First-principles data

We ran HSE06 on Mg₃AuCu₂ (P-3m1) and found that its calculated band gap is 0.00 eV. In experiments on Tl2O3 (Ia-3), the band gap is 1.4 eV. We ran r2SCAN0 on Tl2O3 (Ia-3) and found that its calculated band gap is 1.23 eV. We ran HSE06 on Rb₂AcReN₄ (Pmn2₁) and found that its calculated band gap is 3.01 eV. When NaSrYH₆ (P3) is calculated with r2SCAN, the calculated band gap is 3.51 eV. When La2AuAl (P21/m) is calculated with r2SCAN, the calculated band gap is 0.00 eV. We ran HSE06 on MgGe(PO₄)₂ (C2/m) and found that its calculated band gap is 5.52 eV. When GeTe₂F₁₂ (Pnnm) is calculated with r2SCAN, the calculated band gap is 5.70 eV. We ran DD-RSH-CAM with spin-orbit coupling on AgAlTeSe (I2₁2₁2₁) and found that its calculated band gap is 2.32 eV. We ran HSE03 on AsSeBr (P21/m) and found that its calculated band gap is 1.43 eV. In the lab, SnS2 (P-3m1) shows a band gap of 2.21 eV (single crystal, grown by chemical vapor transport). We ran LDA on tin(IV) sulfide (R-3m) (on the lattice of SnSe2) and found that its calculated band gap is 0.86 eV. We ran PBEsol on B2 HfCo (Pm-3m) and found that its calculated band gap is 0.00 eV. We ran HSE06 on IrVI₆ (P-31m) and found that its calculated band gap is 1.74 eV. When K₂AgU₂Se₆ (C2/m) is calculated with r2SCAN+rVV10, the calculated band gap is 0.17 eV. In experiments on RuTe2 (phase not stated), the band gap is 0.25 eV (thermal gap). We ran HSE06 on marcasite-type RuTe2 (Pnnm) and found that its calculated band gap is 1.08 eV. When NiH₃IO₆·6H₂O (Pc) is calculated with r2SCAN+rVV10, the calculated band gap is 2.25 eV. We ran HSE06 on CsAu₂F₃ (Immm) (on the lattice of CsAg2F3) (remark: doubtful) and found that its calculated band gap is 0.20 eV. We ran DD-r2SCANH with spin-orbit coupling on LiSr₂BiSe (P6₃/mmc) and found that its calculated band gap is 1.25 eV. When LaSb₅O₉ (Cm) is calculated with r2SCAN+rVV10, the calculated band gap is 2.47 eV. When Cs₄RbKAs₂ (P-6m2) is calculated with HSE06, the calculated band gap is 0.55 eV. We ran r2SCAN on TiPdPtAu (I-4m2) and found that its calculated band gap is 0.00 eV. When CoIrAl₂ (P4/mmm) is calculated with r2SCAN, the calculated band gap is 0.00 eV. We ran GW (G0W0 from HSE06) on MgAgAs-type TiPtGe (+1.5% uniaxial strain along [110], other dimensions held) and found that its calculated band gap is 1.38 eV. When Ca₄Ga₆O₁₃ (I-43m) is calculated with HSE12s, the calculated band gap is 5.15 eV. We ran r2SCAN on Ca₂MgNi₃As₄ (P-4m2) and found that its calculated band gap is 0.00 eV. When V₃S₂Te₄ (P3m1) is calculated with r2SCAN+SOC, the calculated band gap is 0.00 eV. We ran r2SCAN on Ce₂NpHfN₄ (P2/m) and found that its calculated band gap is 0.00 eV. We ran r2SCAN+SOC on Zr₄ZnGaC₂ (P-6m2) and found that its calculated band gap is 0.00 eV. Measurements on LiCu3TiTe4 (P-43m) find a band gap of 1.34 eV (powder, diffuse reflectance). When LiCu₃TiTe₄ (P-43m) is calculated with rSCAN, the calculated band gap is 1.18 eV. We ran rVV10 on Ag₂Ga₂S₃Te (P3m1) and found that its calculated band gap is 0.00 eV. Experiment gives SrNbNO2 (perovskite) at ambient pressure an optical gap of 1.8 eV. When SrNbNO₂ (Ima2) (at 5 GPa) is calculated with HSE06, the calculated band gap is 2.51 eV. When PuCdBiSb (Pmmm) is calculated with r2SCAN+rVV10, the calculated band gap is 0.00 eV. When BaCuAl₃ (I4mm) is calculated with optPBE-vdW, the calculated band gap is 0.00 eV.